{"compound": "carbon dioxide-III", "space_group": "Cmce", "method": "HSE06+D3", "longest C bond length in the first coordination shell [Å]": 1.162}
{"compound": "La₃Pd₄In₇", "space_group": "C2/m", "method": "r2SCAN", "unscreened plasma frequency [eV]": 2.99, "root mean square (RMS) electron velocity on the Fermi surface [×10⁵ m/s]": 3.88, "resistivity–mean free path product (ρλ) [×10⁻¹⁶ Ω m²]": 23.8, "min. plasma freq. [eV]": 2.25, "highest plasma frequency ωp in any direction [eV]": 3.86, "ρλ along the most favorable axis [×10⁻¹⁶ Ω m²]": 15.4}
{"compound": "ZrVI₆", "space_group": "P-31m", "method": "r²SCAN+U+rVV10", "elastic shear modulus [GPa]": 8.2, "Young modulus [GPa]": 20.3, "Poisson ratio (ν)": 0.24, "mass density [g/cm³]": 4.97, "B [GPa]": 12.3, "elastic anisotropy index Aᵁ": 1.5}
{"compound": "cubic thallous iodide", "method": "r²SCAN+rVV10", "max. phonon frequency [cm^-1]": 88, "ωLO,max at Γ [cm^-1]": 88, "DOS-weighted average phonon frequency ωav [cm^-1]": 46, "first-moment Debye temperature [K]": 88, "widest phononic band gap [cm^-1]": 0, "zero-point vibrational energy [meV/atom]": 8.5, "lab value": "TlI (Cmcm): Debye temperature = 103 K (polycrystal, calorimetric, specific heat at 1.7-20 K)"}